DFT results

formula, symmetry, case, functional, remark, result, expt.
La2Rh2Zn, C2/c, -, r2SCAN, -, electric field gradient Vzz at Zn -7.14 ×10²¹ V/m²; EFG asymmetry parameter η at the Zn site 0.34; magnitude of the Zn quadrupole coupling constant 21.1 MHz; max. NQR freq. (Zn) 6.18 MHz, -
Pd2PtAgAu4, P4/mmm, -, r2SCAN, -, incompressibility 166 GPa, -
ordered Sn0.5Ge0.5Te, R3m, electrons, HSE06 with spin–orbit coupling, -, S at carrier concentration 1e+18 cm⁻³ and T = 900 K -96 μV/K; S at carrier concentration 1e+19 cm⁻³ and T = 900 K -116 μV/K; S at carrier concentration 1e+20 cm⁻³ and T = 900 K -200 μV/K; S at carrier concentration 1e+21 cm⁻³ and T = 900 K -104 μV/K, -
potassium metaborate, R-3c, -, r2SCAN, -, largest phonon frequency in the Brillouin zone 1550 1/cm; mean vibrational frequency 507 1/cm; first-moment Debye temperature 973 K; widest phononic band gap 182 1/cm; zero-point energy 94.4 meV per atom; cv at 298 K 0.797 J/(g K), -
amorphous Cu53Ta16Zr16B15, -, -, r2SCAN, a learned potential made the glass, density 9.545 g/cm^3; formation energy E_f -0.028 eV per atom, -
"CoB(001) grown on Zn2SnO4(011) [spinel (111)], lattice match 2", -, -, r²SCAN+rVV10, -, shortest interfacial contact distance 1.34 angstrom; potential step due to the interface dipole -0.988 eV, -
Sr2AgGa4Ge3, P-4m2, -, r2SCAN, -, 4s-projected electron count per Ge site in the occupied bands 1.4; centre of gravity of the occupied Ge 4s states with respect to the Fermi energy -8.84 eV; 4p-projected electron count per Ge site in the occupied bands 3.0; centre of gravity of the occupied Ge 4p states with respect to the Fermi energy -3.65 eV, -
C4H10F4GeS2, P21/c, at 4.5 GPa, r²SCAN+D3(BJ), -, average volume per atom 8.5 Å³/atom, "C4H10F4GeS2 (P21/c) at ambient pressure: volume = 10.28 Å³/atom (120 K, diffraction)"